Experimental results

compound	unit-cell volume (measured)
C17H14N2 (C2/m, Z = 4, 296 K, diffraction)	1354 Å³, or 10.25 Å³ per atom
BaNa2Al4Si4O16 (Iba2, 108 atoms per cell, diffraction)	1436 Å³, or 13.29 Å³ per atom
Eu (Im-3m, 2 atoms per cell, diffraction)	97.72 Å³, or 48.86 Å³ per atom
GdNiBi (F-43m, 12 atoms per cell, polycrystal, powder X-ray diffraction)	266.2 Å³, or 22.18 Å³ per atom